We ran r²SCAN on double perovskite NaBa2IO6 and found that its net moment is 0.00 μB per atom.

When WIrGa (F-43m, no. 216) is calculated with GGA-PBE, the volume is 17.5 Å³ per atom.

When Ca2ZnGa2 (Cmcm, no. 63) is calculated with r²SCAN, the share of sunlight that a flat surface absorbs is 37 %, the plasmonic quality −ε1/ε2 at 250 nm is 0.43, the reflectance at 250 nm is 42 %, the transmittance of daylight through a film 10 nm thick is 29 % and the contrast of the reflectance between polarisations at 250 nm is 27 points.

When lithium magnesium germanate (Li2MgGeO4) (Pmn21, no. 31) is calculated with GGA-PBE, the net moment is 0.00 μB per atom.

We ran r²SCAN on Al2SnS4 (I422, no. 97) and found that its net moment is 0.00 μB per atom.

When CsLi4Cl5 (P-4m2, no. 115) is calculated with HSE, the calculated least direct gap is 6.99 eV.

We ran r²SCAN on L10 NiCu and found that its volume is 10.9 Å³ per atom.

When TiTaC2 (P4/mmm, no. 123) is calculated with SCAN, the calculated band gap is 0.00 eV.

We ran SevenNet-0 (machine-learned potential) on Ag2InGe (P4/mmm) and found that its lowest optical phonon at the zone centre (negative if imaginary) is 37.90 cm⁻¹.

We ran PBEsol+D3(BJ) on a two-dimensional crystal of anhydrous lithium hydroxide (LiOH) (P4/nmm, no. 129) (3L) and found that its cleavage energy is 0.57 J/m².

We ran rev-vdW-DF2 on a two-dimensional crystal of molybdenum(IV) telluride (MoTe2) and found that its ionization potential is 5.09 eV.

When L12 Pt3Ag is calculated with GGA-PBE, the energy of formation is 0.03 eV per atom.

When LiCa4Rh3H12 (Im-3m, no. 229) is calculated with r²SCAN, the resistivity at 300 K is 7.2 μΩ cm.

We ran GGA-PBE on AlZrC2 (R-3m, no. 166) and found that its density of states within about 0.2 eV of the Fermi level is 0.586 states/eV per atom and its mean Fermi velocity is 4.349 10⁵ m/s.

We ran r²SCAN on Hg4F9 (R-3m, no. 166) and found that its volume is 13.9 Å³ per atom.

When HfTiN2 (R3m, no. 160) is calculated with r²SCAN, the volume is 13.3 Å³ per atom.

In experiments on unstrained MgPd (Pm-3m), the volume is 15.19 Å³/atom (diffraction). We ran PET-OMAD-S (machine-learned potential) on B2 MgPd ((001) biaxial strain, ε = +1%) and found that its volume is 15.5 Å³ per atom.

When BaCu2Se2 (I4/mmm, no. 139) ((001) biaxial strain, ε = -1%) is calculated with GGA-PBE, the energy relative to the unstrained cell is 1.368 meV/atom and the mean in-plane stress, positive in tension is -0.957 GPa.

We ran SevenNet-0 (machine-learned potential) on TiIrAl2 (I-4m2, no. 119) and found that its lowest optical phonon at the zone centre (negative if imaginary) is 112.4 cm⁻¹.

We ran r²SCAN on KZnN (Cmcm, no. 63) and found that its calculated least direct gap is 1.06 eV.

We ran PBE+D3(BJ) on a two-dimensional crystal of SbNbSe4 (P2/m, no. 10) (layer number N = 1) and found that its cleavage energy is 0.46 J/m².

We ran AMSET (r2SCAN's bands fitted to HSE06's, with spin-orbit coupling) on ZnBe4S5 (I-4, no. 82) (temperature: 300, bands: hse06, carriers: holes, doping: 19) and found that its share of polar phonons in the pure crystal's scattering of holes at 300 K is 78 %, its rate at which polar phonons scatter holes in the pure crystal at 300 K is 29.9 per ps and its Seebeck coefficient with 10¹⁹ holes per cm³ at 300 K by AMSET is 356 μV/K.

We ran r2SCAN+rVV10 on MgZnSi2O6 (R-3) and found that its net moment is 0.00 μB per atom.

When Mn3F8 (C2, no. 5) is calculated with r2SCAN+U, the net moment is 1.18 μB per atom.

We ran r²SCAN on Fe6BC (P21/m, no. 11) and found that its energy of formation is 0.00 eV per atom.

When MnPdSb (P4/nmm) is calculated with r²SCAN, the density is 8.31 g/cm³, the cohesive energy is 3.69 eV/atom and the states at Fermi level is 0.322 per eV per atom.

When Zr3I4Br2 (Cm, no. 8) is calculated with vdW-DF-cx, the net moment is 0.00 μB per atom.

We ran r2SCAN+D4 on zinc silicon nitride (ZnSiN2) (R3m, no. 160) ((0001) biaxial strain, ε = -0.75%) and found that its volume is 10.3 Å³ per atom.

When MgPdBr6 (Pnn2, no. 34) is calculated with r2SCAN+rVV10, the density is 4.72 g/cm³, the energy above competing phases is 31 meV/atom and the cohesive energy is 2.69 eV/atom.

We ran PET-OMAD-S+D3(BJ) (machine-learned potential) on Sr2SO (P4/mmm, no. 123) (remark: doubtful: the cell and its end members may not have kept one structure) and found that its energy of mixing from SrO and SrS in the Fm-3m structure is 251.7 meV/atom.

We ran GGA-PBE on the W_Ta defect (site 1 of 2) in LaYTa2O8 (P2, no. 3) (1 of 4 replaced) and found that its net spin moment of the cell is 1 μB and its largest spin moment on one atom is 0.664 μB.

We ran r2SCAN+U on VIBr (I41md) and found that its volume is 30.3 Å³ per atom.